Simulation summary

r2SCAN run on LiPdAu2O4 (C2/m) finished: cell volume per atom = 12 Å^3/atom
r2SCAN run on triclinic Cu3OF5 (P-1, No. 2) finished: cell volume per atom = 11 Å^3/atom
r2SCAN+D3(BJ)-ATM run on monoclinic Sr6AsN (C2/m, No. 12), -2% strain applied along the [100] axis finished: cell volume per atom = 39 Å^3/atom
HSE06 run on orthorhombic LaZnAl (Imm2, No. 44), +2% (001) biaxial strain finished: cell volume per atom = 24 Å^3/atom
r2SCAN run on orthorhombic CsEr2Cu3Se5 (Cmcm, No. 63) finished: cell volume per atom = 23 Å^3/atom [measured: volume = 23.57 Å³/atom (diffraction)]
r2SCAN+U run on FrCeCl5 (Immm) finished: cell volume per atom = 35 Å^3/atom
r2SCAN run on trigonal MoSi5Ge6 (P3m1, No. 156) finished: cell volume per atom = 22 Å^3/atom
r2SCAN run on triclinic Ba12Ru3WO28 (P-1, No. 2) finished: cell volume per atom = 16 Å^3/atom
SCAN run on Zr3InN (Pm-3m) finished: cell volume per atom = 18 Å^3/atom
r2SCAN run on hexagonal Ta6FeSn2 (P-62m, No. 189) finished: cell volume per atom = 18 Å^3/atom
r2SCAN run on MgRhZn (Amm2) finished: cell volume per atom = 15 Å^3/atom
SevenNet-0 (machine-learned potential) run on tetragonal FeCo2Ga3 (P4/mmm, No. 123) finished: cell volume per atom = 12 Å^3/atom
r2SCAN run on triclinic AgPbF6 (P-1, No. 2) finished: cell volume per atom = 15 Å^3/atom
r2SCAN run on tetragonal Ti2FeRh2CuAl2 (P-4m2, No. 115) finished: cell volume per atom = 14 Å^3/atom
r2SCAN+rVV10 run on Tl3MnSn2Se6 (C2/m) finished: cell volume per atom = 26 Å^3/atom
r2SCAN run on cubic Mn6Ni16P7 (Fm-3m, No. 225) finished: cell volume per atom = 11 Å^3/atom [measured: volume = 11.57 Å³/atom (diffraction)]